[DFT (r2SCAN)] Y-Fe-Rh-Ga compound Y2FeRhGa4 (space group Amm2): average QTAIM atomic volume of Y = 15.3 Å^3, average QTAIM atomic volume of Fe = 16.6 Å^3, average QTAIM atomic volume of Rh = 21.6 Å^3, average QTAIM atomic volume of Ga = 18.7 Å^3
[DFT (r2SCAN)] Ba-Sr-Mg compound Ba8Sr2Mg (space group C2/m): E_coh = 1.97 eV atom⁻¹, mass per unit volume = 3.26 g cm⁻³
[DFT (r2SCAN)] Ac4AsS3 (space group Cmmm): average volume per atom = 30 Å3/atom
[r2SCAN+U] potassium zinc neptunium chloride KZn2NpCl8 (space group R-3): energy above hull (E_hull) = 60 meV per atom, mass per unit volume = 3.41 g cm⁻³
[r2SCAN with HSE06 band edges] LaZr electrode on a-HfO2 (remark: a learned potential made the glass; doubtful): p-type Schottky barrier = 4.607 eV
[r2SCAN+rVV10] barium yttrium sulfide BaYS2 (space group R-3m): average volume per atom = 26 Å3/atom
[r2SCAN+rVV10] (1 1 0) full-Heusler NbNi2Sn surface, 13.0 Å film: work function Φ = 4.7 eV
[rVV10] WReS3Te (space group P3m1), +1.12% shear strain between [0001] and [1-100]: density of states within about 0.2 eV of the Fermi energy = 0.395 states/eV per atom, E_strain = 0.089 meV per atom, shear stress component = 0.128 GPa
[hybrid DFT (HSE06)] potassium copper niobium sulfide K2CuNbS4 (space group Fddd), (0 1 1)-oriented surface, outermost layer K, subsurface S, from the bulk band edges: CBM depth below vacuum = 1.9 eV
[DFT (r2SCAN)] Ti3C2N (space group Immm): interband contribution to ε_2 at 0.5 eV = 18, interband contribution to ε_2 at 0.75 eV = 10, interband contribution to ε_2 at 1 eV = 7.8, interband contribution to ε_2 at 1.25 eV = 7.0, interband contribution to ε_2 at 1.5 eV = 7.2, interband contribution to ε_2 at 2 eV = 8.8
[r2SCAN+rVV10] ruthenium germanide RuGe2 (space group Pnnm), on the lattice of PtGe2: density of states within about 0.2 eV of the Fermi energy = 0.083 states/eV per atom
[DFT (r2SCAN)] ytterbium iron carbide Yb2FeC4 (space group Ibam): N(E_F) including spin-orbit coupling = 1.03 per eV per atom
[DFT (r2SCAN)] Mg3HfTi2N6 (space group C2/m): NN Ti–N separation = 2.10 Å, NN Hf–N separation = 2.16 Å, NN Mg–N separation = 2.17 Å
[DFT (r2SCAN)] Sr-Co-Zn-Ga compound SrCoZnGa2 (space group P4/mmm): normalized volume derivative of the magnetic moment, (V/M)(dM/dV) = 0.80, modulus of hydrostatic compression = 72.9 GPa
[r2SCAN+U+rVV10] TlGe2VBr8 (space group P-3): NN Ge–Br separation = 2.40 Å, NN V–Br separation = 2.54 Å, NN Tl–Br separation = 3.45 Å
[DFT (r2SCAN)] Ca-Ni-Al compound CaNi6Al12 (space group R-3m): spectral reflectance R(λ) at 450 nm = 57 %, spectral reflectance R(λ) at 550 nm = 60 %, spectral reflectance R(λ) at 633 nm = 61 %, spectral reflectance R(λ) at 650 nm = 61 %
[DFT (r2SCAN)] HfRh5Ge (space group P4/mmm): interband contribution to ε_2 at 0.5 eV = 76, interband contribution to ε_2 at 0.75 eV = 54, interband contribution to ε_2 at 1 eV = 45, interband contribution to ε_2 at 1.25 eV = 34, interband contribution to ε_2 at 1.5 eV = 25, interband contribution to ε_2 at 2 eV = 17
[DFT (r2SCAN)] Co-Ni-Pt compound CoNi4Pt3 (space group P4/mmm): G-modulus = 87.4 GPa, E = 233 GPa, Poisson's coefficient ν = 0.33, mass per unit volume = 14.6 g cm⁻³, modulus of hydrostatic compression = 229 GPa, A^U = 1.3
[B3LYP] ruthenium manganese germanide Ru2MnGe (space group Fm-3m): cell length a = 6.055 Å; vs expt.: a = 5.985 Å (L21, 298 K)
[r2SCAN+U] strontium nickel fluoride SrNi2F6 (space group P-31m), (10-10)-oriented surface, outermost layer a half-occupied layer of SrF2, subsurface Ni: outward relaxation of surface F atoms relative to the slab center = -0.03 Å, outward relaxation of surface Sr atoms relative to the slab center = -0.40 Å
[hybrid DFT (HSE06)] cesium iron oxide CsFeO2 (space group P213): largest atomic magnetic moment = 3.70 μ_B, magnetization = 0.00 T, energy by which FM order is favored over the best competing order = -351 meV per magnetic atom; vs expt.: CsFeO2 (Pbca): ordered moment = 3.9 μB (for Fe, neutron powder diffraction)
[r2SCAN+rVV10] MoPtTe4 (space group P-3m1): total magnetic moment per atom = 0.4 Bohr magnetons per atom
[r2SCAN+rVV10] CuZn(110) on a BAs(110) substrate: interlayer distance at the interface = 2.01 Å
[r2SCAN+U] Li2Fe(SO4)2 (space group P21/c), at 300 K: median mean free path (MFP) of heat-conducting phonons = 9.5 nm, thermal-conductivity-weighted median phonon group velocity = 2.8 km s⁻¹, median heat-carrier lifetime = 3.2 ps
[r2SCAN + spin-orbit coupling] Sr-Ca-Sn compound SrCa3Sn2 (space group Pmc21) (remark: The undoped crystal's own electrons and holes change the coefficient by 10 μV/K or more up to 10¹⁸ per cm³ at 600 K and up to 10¹⁹ at 900 K, and the second set's often at heavier doping and lower temperature too. Those values, of which some even have their sign reversed, hang on the gap, and on giving electrons and holes the same relaxation time. r2SCAN usually makes a gap too narrow. HSE06 gives these bands a gap of 0.57 eV): undoped conductivity σ divided by scattering time τ at room temperature = 0.00015 ×10¹⁸ per Ω m s, undoped conductivity σ divided by scattering time τ at 600 K = 0.044 ×10¹⁸ per Ω m s, undoped conductivity σ divided by scattering time τ at 900 K = 0.39 ×10¹⁸ per Ω m s
[r2SCAN+rVV10] (H3O)Cl (space group R3m): average volume per atom = 11 Å3/atom
[DFT-PBEsol] Pd-Ni-Cu-Sn compound Pd4NiCuSn2 (space group Pmmm), +3% shear strain between [010] and [001]: density of states within about 0.2 eV of the Fermi energy = 0.395 states/eV per atom, E_strain = 3.241 meV per atom, shear stress component = 2.325 GPa
[DFT (r2SCAN)] InGa7As8 (space group F-43m): mass per unit volume = 5.32 g cm⁻³, signed distance to the hull of all other phases (positive above) = 14 meV per atom, E_coh = 3.26 eV atom⁻¹
[DFT (r2SCAN)] octalithium silicate (space group P63cm): bulk modulus B_0 = 85 GPa
[r2SCAN+rVV10] Ag2BeCl4 (space group I-42m): electron effective mass for density of states calculations = 0.41 m0, 300 K effective density of conduction-band states N_C = 6.5e+18 cm⁻³, E_CB2 − E_CB1 = 2.39 eV, valence-band hole effective mass = 2.7 m0, m*_DOS,h = 7.0 m0, effective density of states at the valence band edge at room temperature = 4.6e+20 cm⁻³
[DFT (r2SCAN)] zirconium nickel tin antimonide Zr2Ni2SnSb (space group I-42d): CIELAB lightness = 73, a* = 1, CIE b* = -1, CIE 1976 a,b chroma = 1
[r2SCAN+rVV10 with HSE06 band edges] Sc2TeSe2 (space group Immm), scandium vacancy: E_ZPL (electron capture, initial charge +1) = 0.92 eV, classical NMP barrier (e⁻ capture, initial charge state +1) = 0.01 eV